Calculated properties

Task: estimate the r²SCAN result for ScAl3N4 [Cm].
Answer: mean static permittivity 9.6, mean polar phonon 104 meV and mean phonon 60 meV
As measured, Sc0.25Al0.75N (alloy, wurtzite, P63mc) has a static permittivity of 22 (film, along c, 300 K, capacitance-voltage).